Experimental results

| composition | formation enthalpy [kJ/mol], measured |
|---|---|
| NaCrO2 (R-3m, 298 K) | -876.5 |